Simulation summary

DFT-HSE06 run on CaZn2N2 in P-3m1 finished: computed smallest direct band-gap energy Eg,dir = 1.87 eV, ρ = 5.36 g/cc, decomposition energy ΔEd (compound minus competing phases) = -52 meV per atom [experiment: band gap 1.9 eV (crystalline CaZn2N2, powder, 300 K, optical absorption)]
DFT-HSE06 run on KScO2 in R-3m finished: computed smallest direct band-gap energy Eg,dir = 5.90 eV, ρ = 3.52 g/cc, decomposition energy ΔEd (compound minus competing phases) = -94 meV per atom [experiment: density 3.46 g/cm³ (α-NaFeO2 type, powder)]